Simulation summary

Compound, Space group, System, Method, Remark, Result, measured
hexagonal Co3Ga, P63/mmc, -, r²SCAN + SOC, -, m_orb(Co) for M ∥ c 0.087 μB; μ_orb of Co (spins ∥ a) 0.076 μB, -
FeSi, Pm-3m, +1% biaxial strain in the (111) plane, r2SCAN, without LO-TO splitting, highest phonon wavenumber at q = 0 (without LO–TO splitting) 360 cm-1, "unstrained FeSi (cubic B20, P213): highest zone-centre phonon = 454 cm⁻¹ (single crystal, 4 K, far-infrared reflectivity)"
ThCr2Si2-type SrCo2P2, -, "(101) slab, terminated by a half layer of Sr over Co", r2SCAN, -, directionally averaged tensile surface stress 0.2 N/m, -
monoclinic Ag5In2Cl12, C2/m, -, r²SCAN+rVV10, -, per-axis rms displacement of Ag atoms from equilibrium at 0 K 0.055 Å; per-axis rms displacement of In atoms from equilibrium at 0 K 0.044 Å; per-axis rms displacement of Cl atoms from equilibrium at 0 K 0.064 Å, -
tetragonal BaSrTe4, P4/nbm, -, r²SCAN+rVV10, -, barium electric field gradient (V_zz) -1.06 ×10²¹ V/m²; asymmetry parameter of the electric field gradient at Ba 0.00; Ba quadrupolar coupling magnitude 6.05 MHz; maximum barium nuclear quadrupole resonance (NQR) frequency 3.03 MHz; strontium electric field gradient (V_zz) 0.46 ×10²¹ V/m²; asymmetry parameter of the electric field gradient at Sr 0.00, -
tetragonal Cr2Pd9Sn, P4/mmm, -, r2SCAN, -, N(E_F) with SOC 0.89 per eV per atom, -
rhombohedral K4ZnAs2, R-3m, "arsenic vacancy (VAs), at the chemical potential limit most favorable to the defect", r²SCAN+rVV10 with HSE06 band edges, further charges may be stable, defect formation energy with E_F halfway between the VBM and CBM 0.28 eV, -
B2BrI5, Pm, at 8 GPa, B1WC, -, calculated E_g (direct) 2.670 eV, -
tetragonal PrMo2Si2C, P4/mmm, -, r2SCAN, -, reflectivity for light of wavelength 450 nm 45 %; reflectivity for light of wavelength 550 nm 50 %; reflectivity for light of wavelength 633 nm 55 %; reflectivity for light of wavelength 650 nm 55 %, -
tetragonal Sr3Mn2O5Cl2, I4/mmm, -, r²SCAN+U, -, imaginary part of the interband dielectric function at 0.5 eV 3.5; imaginary part of the interband dielectric function at 0.75 eV 5.3; imaginary part of the interband dielectric function at 1 eV 4.2; imaginary part of the interband dielectric function at 1.25 eV 1.3; imaginary part of the interband dielectric function at 1.5 eV 0.11; imaginary part of the interband dielectric function at 2 eV 2.3, -
triclinic BaSrYWO6, P-1, -, r²SCAN+U, -, average Bader charge of Ba 1.57 e; average Bader charge of Sr 1.63 e; average Bader charge of Y 2.20 e; average Bader charge of W 2.87 e; average Bader charge of O -1.38 e, -
hexagonal Y3Pd2Ga3Ge, P-62m, -, r2SCAN, -, imaginary part of the interband dielectric function at 0.5 eV 64; imaginary part of the interband dielectric function at 0.75 eV 43; imaginary part of the interband dielectric function at 1 eV 29; imaginary part of the interband dielectric function at 1.25 eV 23; imaginary part of the interband dielectric function at 1.5 eV 45; imaginary part of the interband dielectric function at 2 eV 24, -
orthorhombic MgCoGe2, Cmcm, -, r2SCAN, -, shear modulus G 60.8 GPa; elastic modulus (E) 153 GPa; lateral contraction ratio ν 0.26; density ρ 6.30 g/cm³; bulk modulus under hydrostatic loading 105 GPa; Ranganathan–Ostoja-Starzewski anisotropy index 0.50, -
rhombohedral Ga4BNP4, R3m, -, PET-OMAD-S (machine-learned potential), -, G_Hill 57.05 GPa; Young's modulus (Voigt–Reuss–Hill average) 144.2 GPa; C11 175.7 GPa; C12 63.36 GPa; C13 52.93 GPa; C33 231.8 GPa, -
trigonal Tl4V2O7 (thallium pyrovanadate), P-3m1, -, HSE06, -, ε_∞ 4.77; refractive index (RI) 2.18; birefringence magnitude 0.150; electronic zero-frequency reflectivity R(0) 0.138; high-frequency polarizability α_∞ 31.6 Å³ per formula unit, -
Th3Pt4Al4, Immm, -, r2SCAN, -, N(E_F) 0.58 per eV per atom, -
hexagonal NbPtZn, P63/mmc, -, r2SCAN, -, K_0 204 GPa, -
amorphous Ge55Si45 oxide, -, -, r²SCAN+rVV10, a learned potential made the glass; the cells have voids; this method failed its lab check; its conductivities tend to be low, thermal conductivity at room temperature from Allen-Feldman theory 0.637 W/m-K; coefficient of thermal diffusivity at room temperature 0.374 mm²/s, -
orthorhombic Hf3SiO, Cmcm, -, r²SCAN+rVV10, -, density ρ 12.28 g/cm³; energy relative to competing phases 89 meV per atom; E_coh 7.11 eV per atom; DOS(E_F) 0.25 per eV per atom, -
rhombohedral BaZn3V2O8(OH)2, R-3m, -, r2SCAN, -, K_0 101 GPa, -
orthorhombic SrAu2, Imma, -, r2SCAN, -, unscreened plasma energy ħω_pl 4.7 eV; root-mean-square Fermi velocity 0.87 ×10⁶ m/s; total density of states at E_F (spin up + spin down) 0.28 per eV per atom; electron–phonon mass-enhancement parameter λ 0.31; transport EPC parameter 0.31; phonon energy at 50% of the integrated transport EPC strength λ_tr 5.2 meV, -
RbK2Tl2Cl5, Immm, -, r²SCAN+rVV10 shifted to the HSE06 gap, -, refractive index for 589 nm light polarised parallel to the a-axis 1.82; n_b(589 nm) 1.85; refractive index along the c axis at 589 nm 1.82, -
Ga23Ge2As11P12, P3m1, no spin, HSE06, -, calculated bandgap 0.25 eV, -
trigonal K3ZnNp2O9, P-3m1, -, r2SCAN, -, net spin moment 0.00 μB/atom, -
CaCuO2, P4/mmm, -, PBEsol+U, -, position of the strongest infrared absorption band 601 cm-1; maximum IR mode intensity 1380 km/mol; total IR intensity 2638 km/mol; maximum polar LO phonon wavenumber 662 cm-1, -
rhombohedral FeNb3(PO4)6, R3, -, r²SCAN+U, -, J_s 0.12 T, -
SnS2(0001)/KAuO2(001) heterointerface, -, -, r²SCAN+rVV10 with HSE06 band edges, -, VBO (film relative to the substrate) -1.21 eV; CBO (film relative to the substrate) -1.82 eV, -
alpha-aluminum(III) oxide, R-3c, zirconium substitutional on aluminum (ZrAl), r²SCAN with HSE06 band edges, -, ZPL position for hole capture by a center of charge 0 6.27 eV; Franck-Condon shift d_FC for capture of a hole by a center of charge 0 1.17 eV; average vibrational quantum for hole capture by a center of charge 0 92 meV; lower bound on the electron–phonon coupling strength (Huang–Rhys S) for hole capture at defect charge 0 12.7; crossing-point barrier for nonradiative multiphonon hole capture by the center in charge state 0 5.53 eV; luminescence band maximum for radiative capture of a hole by the defect with charge 0 5.10 eV, -
Mg3HgTe4, P-43m, -, r²SCAN+rVV10, -, V/N 33.7 Å³/atom, -
Pd3Au, I4/mmm, -, PBEsol, -, frequency of the lowest Γ-point optical mode (negative values denote imaginary frequencies) 128.4 cm-1, -
CoNiCd2, P4/mmm, -, PBEsol, -, V/N 14.2 Å³/atom, -
orthorhombic LaInS3, Pnma, -, r2SCAN, -, K_0 80 GPa, -